{"formula": "1T-tantalum(IV) selenide", "sg": "P3̄m1", "xc": "rev-vdW-DF2", "cell volume per atom [Å³ per atom]": 22.2, "experiment": "TaSe2 (P63/mmc): volume = 21.75 Å³/atom (diffraction)"}
{"formula": "a-Ta₂₀.₆Te₉.₃O₇₀.₁", "xc": "r2SCAN+rVV10", "remark": "a learned potential made the glass", "ρ [g/cm^3]": 6.794, "elastic modulus [GPa]": 72.130, "average cation CN": 5.149, "average distance between bonded atoms [angstrom]": 1.954, "ΔE_form [eV/atom]": -2.490}
{"formula": "KTl₂CrCl₆", "sg": "P2₁/c", "xc": "r2SCAN+U+rVV10", "θCW [K]": 0.78}
{"formula": "Ta₃C", "sg": "P2₁/m", "xc": "r²SCAN", "formation enthalpy [eV/atom]": -0.41}
{"formula": "KLiTiF₆", "sg": "Pnma", "xc": "r²SCAN", "cell volume per atom [Å³ per atom]": 13.8}
{"formula": "ErRhSn", "sg": "P6̄2m", "xc": "r²SCAN", "imaginary part of the interband dielectric function at 0.5 eV": 41, "imaginary part of the interband dielectric function at 0.75 eV": 26, "imaginary part of the interband dielectric function at 1 eV": 16, "imaginary part of the interband dielectric function at 1.25 eV": 16, "imaginary part of the interband dielectric function at 1.5 eV": 18, "imaginary part of the interband dielectric function at 2 eV": 14}
{"formula": "Mg₅SeTe₄", "sg": "I4̄", "xc": "WC", "remark": "doubtful: it includes the strain energy of another functional's geometry", "formation enthalpy [eV/atom]": -0.91}
{"formula": "ScTiRu₂", "sg": "Fm3̄m", "case": "(110) surface plane, top layer ScTiRu₂, then ScTiRu₂", "xc": "r²SCAN", "surface formation energy [J m⁻²]": 2.35}